[HSE06 hybrid DFT] SnSiO4 (P2/c): calculated Eg (direct) = 4.66 eV
[HSE06 hybrid DFT] Th2PON (Amm2): calculated Eg (direct) = 1.55 eV, volumetric mass density = 8.71 g/cm3, formation energy with respect to competing phases = 64 meV/atom
[HSE06 hybrid DFT] ordered ThSe0.5S1.5 (Pmc21): calculated Eg (direct) = 1.35 eV
[r2SCANh] NbTaO2N2 (P-1): calculated Eg (direct) = 3.00 eV, volumetric mass density = 8.71 g/cm3, formation energy with respect to competing phases = 0 meV/atom
[HSE06 hybrid DFT] Ba2CaB2O6 (C2/m): calculated Eg (direct) = 6.48 eV
[DFT (PBE)] NbNaO3 (Pnma): calculated Eg (direct) = 3.41 eV; vs measured: NbNaO3 (Pbcm): smallest direct gap 4.45 eV (295 K, spectroscopic ellipsometry)
[HSE06 hybrid DFT] YbCsBr3 (Pnma): calculated Eg (direct) = 3.08 eV
[DFT (PBE)] WMnNiO6 (P-31c): calculated Eg (direct) = 1.11 eV
[r2SCAN meta-GGA] PdAgKF4 (Pmmm), spin polarization neglected: calculated Eg (direct) = 1.57 eV
[HSE06+D3] SbSBr (Pnma): calculated Eg (direct) = 2.55 eV, volumetric mass density = 5.13 g/cm3, formation energy with respect to competing phases = -42 meV/atom; vs measured: band gap 2.22 eV, density 4.94 g/cm³ (298 K, X-ray)
[HSE06 hybrid DFT] AuRbO (I4/mmm): calculated Eg (direct) = 2.80 eV
[HSE06 hybrid DFT] matlockite-type YOCl: calculated Eg (direct) = 6.49 eV
[r2SCAN0] rorisite (CaClF) (P4/nmm): calculated Eg (direct) = 8.43 eV, volumetric mass density = 3.08 g/cm3
[HSE06 hybrid DFT] HfScLiO4 (P2/m): calculated Eg (direct) = 5.94 eV, volumetric mass density = 5.65 g/cm3
[HSE06 hybrid DFT] TlV2O13I3 (Ima2): calculated Eg (direct) = 2.66 eV, calculated band gap with SOC = 2.66 eV
[HSE06 hybrid DFT] Cu2HfN2 (P-3m1): calculated Eg (direct) = 0.55 eV, volumetric mass density = 10.05 g/cm3, formation energy with respect to competing phases = 334 meV/atom
[HSE06 hybrid DFT] TiLi2H6 (P-62m): calculated Eg (direct) = 3.87 eV
[HSE06 hybrid DFT] ScCuCs2Cl6 (Fm-3m): calculated Eg (direct) = 3.81 eV
[HSE06 hybrid DFT] cubic perovskite TaNaO3: calculated Eg (direct) = 4.57 eV; vs measured: TaNaO3 (orthorhombic, Pnma): band gap 4.1 eV (direct)
[HSE06 hybrid DFT] HgBa2O2I2 (C2/m): calculated Eg (direct) = 4.54 eV
[r2SCAN meta-GGA] K2PdH4 (I4/mmm): calculated Eg (direct) = 3.04 eV
[r2SCAN+D4] IrTeCl (Pmn21): calculated Eg (direct) = 0.44 eV
[HSE06 hybrid DFT] NaKO (P4/nmm): calculated Eg (direct) = 3.94 eV
[r2SCAN meta-GGA] Sr2SiSe3S (P21): calculated Eg (direct) = 2.98 eV
[HSE06 hybrid DFT] Sb2O3 (P21): calculated Eg (direct) = 3.91 eV; vs measured: Sb2O3 (orthorhombic, Pccn): optical gap 3.3 eV
[r2SCAN meta-GGA] LaCO3F (P-62m): calculated Eg (direct) = 4.89 eV
[HSE06 hybrid DFT] CaThN2 (I41/amd): calculated Eg (direct) = 1.90 eV, volumetric mass density = 7.49 g/cm3, formation energy with respect to competing phases = -173 meV/atom
[r2SCAN+D4] α-GaGeTe: calculated Eg (direct) = 0.56 eV
[r2SCAN meta-GGA] NbOCl3·H2O (P21/m): calculated Eg (direct) = 3.38 eV
[HSE06 hybrid DFT] TlGeCl3 (R3c): calculated Eg (direct) = 4.33 eV
[HSE06 hybrid DFT] Lu3CaON3 (P4/mmm): calculated Eg (direct) = 1.21 eV
[HSE06 hybrid DFT] Sr2RhH5 (I4mm): calculated Eg (direct) = 1.30 eV